- Tm2O3 (cubic C-type (bixbyite), Ia-3, 80 atoms per cell): cell volume V (measured) 1153 Å³
- VRh3 (Pm-3m, Z = 1, diffraction): cell volume V (measured) 54.66 Å³
- Mg2Cu3Ge (Cu3Mg2Si type, hexagonal, P63/mmc, 12 atoms per cell, single crystal): cell volume V (measured) 178.4 Å³
- TmMn6Ge6 (P6/mmm, 13 atoms per cell, diffraction): cell volume V (measured) 191.2 Å³
- UAl3Ni2 (P6/mmm, 6 atoms per cell, diffraction): cell volume V (measured) 121.3 Å³
- TbB12 (cubic, Fm-3m, 52 atoms per cell): cell volume V (measured) 422.6 Å³
- K (bcc, Im-3m, 2 atoms per cell, 293 K): cell volume V (measured) 149.7 Å³
- ZnFe2O4 (Fd-3m, 56 atoms per cell, diffraction): cell volume V (measured) 601.5 Å³
- TlCuHSO5 (P21/m, Z = 2, diffraction): cell volume V (measured) 233.2 Å³
- Na (bcc, Im-3m, 2 atoms per cell): cell volume V (measured) 78.9 Å³
- Mn2GaCo (F-43m, Z = 4, 295 K, powder X-ray diffraction): cell volume V (measured) 202.2 Å³
- Dy5Mg5Al12Fe4Si6 (P4/mmm, 32 atoms per cell, 296 K, diffraction): cell volume V (measured) 552.4 Å³